With r²SCAN, we obtain for Mg2SnS in R-3m a zz component of the Mg electric-field-gradient tensor in its principal axis system of -0.71 ×10²¹ V/m², an EFG asymmetry parameter η at the Mg site of 0.00, a magnitude of CQ(Mg) of 3.39 MHz, a highest-frequency Mg NQR line of 1.02 MHz, a zz component of the Sn electric-field-gradient tensor in its principal axis system of -33.0 ×10²¹ V/m² and an EFG asymmetry parameter η at the Sn site of 0.00.

Calculations on Ca2PtO4 in Pbca with r²SCAN yield a zz component of the Ca electric-field-gradient tensor in its principal axis system of -2.24 ×10²¹ V/m², an EFG asymmetry parameter η at the Ca site of 0.83, a magnitude of CQ(Ca) of 2.21 MHz and a highest-frequency Ca NQR line of 0.438 MHz.

Calculations on Na3FeSiO4(CO3) in P21/m with r2SCAN+U yield an E_hull of 0.0 meV per atom and a crystal density of 3.07 g/cm^3.

With r²SCAN, we obtain for Hf5PtZn4 in P4/mmm an abs. cross section per particle volume (small sphere in water, 400–700 nm) of 15 μm²/μm³ and an abs. cross section per particle volume (small sphere in water, 700–1350 nm) of 4.5 μm²/μm³.

Calculations on germanium at the gallium position paired with chlorine at the oxygen position in β-gallium(III) oxide in C2/m with HSE yield a total magnetic moment in charge state +2 of 0 μB and a total magnetic moment in charge state 0 of 0 μB.

Calculations on MnFeSe2 in P-4m2 with RPA@PBEsol (remark: doubtful: it includes the strain energy of another functional's geometry) yield an E_form of -0.31 eV/atom.

Calculations on Zr2CoAg in P4/mmm with r²SCAN yield a wavelength at the reflectance minimum of 440 nm and a reflectance at the dip minimum of 39 %.

Calculations on CaPdZn2Ge in Imm2 with r²SCAN yield a partial DOS of Ca 3d states at EF per eV and Ca atom of 0.56, a partial DOS of Pd 4d states at EF per eV and Pd atom of 0.30, a partial DOS of Zn 3d states at EF per eV and Zn atom of 0.014, a partial DOS of Ge 4s states at EF per eV and Ge atom of 0.043 and a partial DOS of Ge 4p states at EF per eV and Ge atom of 0.65.

Calculations on CsRbK2Cl4 in P2/m with HSE yield a lowest zone-center optical phonon frequency (negative if imaginary) of 42.53 cm⁻¹.

Calculations on a neutral tellurium-on-molybdenum antisite (next to 6 Te) in WMo3S2Te6 in Imm2 (24-atom cell, from the pure elements) with r2SCAN+rVV10 yield a defect formation energy of 3.47 eV.

Calculations on bromine at the selenium position in InSe3 in P1 (site 1a at 0.56 0.9 0.86) with r2SCAN+rVV10 with HSE06 band edges yield a charge-state transition level (+1/-1) referenced to the VBM of 0.94 eV and a charge-state transition level (+1/-1) under the CBM of 0.46 eV.

With r2SCAN+rVV10, we obtain for AgSnTeSe in R-3m a K0 of 39 GPa.

With r2SCAN+U, we obtain for LaU2O6 in P21 an electron effective mass along [010] of 5.9 mₑ, an electron effective mass me* along the a direction of 8.1 mₑ and an out-of-plane (⊥ ab) electron effective mass m* of 35 mₑ.

Calculations on AgBaCoH6 in F-43m with MACE-MPA-0 (machine-learned potential) yield a volume of 11.4 Å^3/atom.

Calculations on Ce6PaO12 in R-3 with HSE yield a computed band gap in one spin channel of 5.33 eV.

Calculations on CaHAsO4·2H2O in Cc with r2SCAN+rVV10 and r2SCAN yield a highest thickness-shear piezoelectric coupling K² of 3.4 %, a maximum clamped-film piezoelectric constant e31,f of 0.26 C/m2 and a maximum piezoelectric energy-harvesting figure of merit (FOM) of 1.1 GPa.

Calculations on KCoMnCl6 in P1 with r2SCAN+U+rVV10 yield a [1−10]-direction electron mass of 4.8 mₑ and an electron effective mass at 20° from [111] of 28 mₑ.

Calculations on CaYCuTeS2 in Cmcm with HSE yield a computed band gap of 1.29 eV.

Calculations on TiCr2GaC2 in P63/mmc (double counting: fixed, bands: r2scan, kelvin: 600) with r2SCAN+DMFT at 600 K with a fixed double counting yield a magnetic-ion character at the poorer band edge in DMFT, set to 0 if gapless or if a wide band determines the gap of 0.00 %.

Calculations on BaAg2Al3 in C2/m with r²SCAN yield a partial DOS of Ba 5d states at EF per eV and Ba atom of 0.63, a partial DOS of Ag 4d states at EF per eV and Ag atom of 0.044 and a partial DOS of Al 3p states at EF per eV and Al atom of 0.28.

Calculations on MgHf2Nb in P4/mmm with r²SCAN yield an abs. cross section per particle volume (small sphere in water, 400–700 nm) of 15 μm²/μm³ and an abs. cross section per particle volume (small sphere in water, 700–1350 nm) of 6.0 μm²/μm³.

Calculations on an aluminum-on-tin antisite in CuAlSnSe4 in I-4 (in the growth that favours it most) with r2SCAN+rVV10 with HSE06 band edges yield a defect formation energy at mid-gap of 0.00 eV.

Calculations on a (11-20)-oriented surface of SrCaNi3 in P3m1 (8.0 Å film) with WC yield a density of states within about 0.2 eV of the Fermi energy of 1.122 states/eV per atom.

In the lab, FeAs (Pnma) shows a volume of 13.81 Å³/atom (diffraction). Calculations on westerveldite (iron arsenide) with r2SCAN+rVV10 yield a volume of 13.8 Å^3/atom.